{"formula": "beta-uranium(VI) oxide", "xc": "PET-OMATPES (a learned potential that was trained on r2SCAN), at its own relaxed structure and not DFT's", "remark": "in space group P2_1/m", "heat of formation [eV atom⁻¹]": -3.2, "observed": "formation enthalpy = -1220 kJ/mol (β)"}
{"formula": "Rb2Li2HfO4", "sg": "C2/m", "xc": "r2SCAN meta-GGA", "heat of formation [eV atom⁻¹]": -2.4}
{"formula": "rhombohedral LaGaIn₂O₆", "sg": "R-3", "xc": "HSE06 hybrid DFT", "heat of formation [eV atom⁻¹]": -2.1}
{"formula": "hexagonal Y₆FeGe₂", "sg": "P-62m", "xc": "r2SCAN meta-GGA", "heat of formation [eV atom⁻¹]": -0.5}
{"formula": "titanite-type CaSi₂O₅", "xc": "DFT (PBEsol)", "heat of formation [eV atom⁻¹]": -3.0, "observed": "CaSi2O5 (P-1): formation enthalpy = -2483 kJ/mol, or -3.217 eV per atom (by high-temperature oxide melt calorimetry)"}
{"formula": "tetragonal Fe₅CoRh₂", "sg": "P4/mmm", "xc": "MACE-MPA-0 (machine-learned potential)", "heat of formation [eV atom⁻¹]": 0.0}
{"formula": "NaHS4", "sg": "P-1", "xc": "r2SCAN+rVV10", "heat of formation [eV atom⁻¹]": -0.3}
{"formula": "Zn2SnSe4", "sg": "I-4", "xc": "DFT (PBEsol)", "heat of formation [eV atom⁻¹]": -0.5}
{"formula": "tetragonal Zr₃FeZn₂", "sg": "P4/mmm", "xc": "r2SCAN meta-GGA", "heat of formation [eV atom⁻¹]": -0.2}
{"formula": "orthorhombic LaNbN₂", "sg": "Pnma", "xc": "r2SCAN meta-GGA", "heat of formation [eV atom⁻¹]": -1.4}
{"formula": "monoclinic Sr₂CdPbTe₄", "sg": "P2/m", "xc": "r2SCAN meta-GGA", "heat of formation [eV atom⁻¹]": -1.2}
{"formula": "SrZnO2", "sg": "Pna21", "xc": "r2SCAN meta-GGA", "heat of formation [eV atom⁻¹]": -2.2}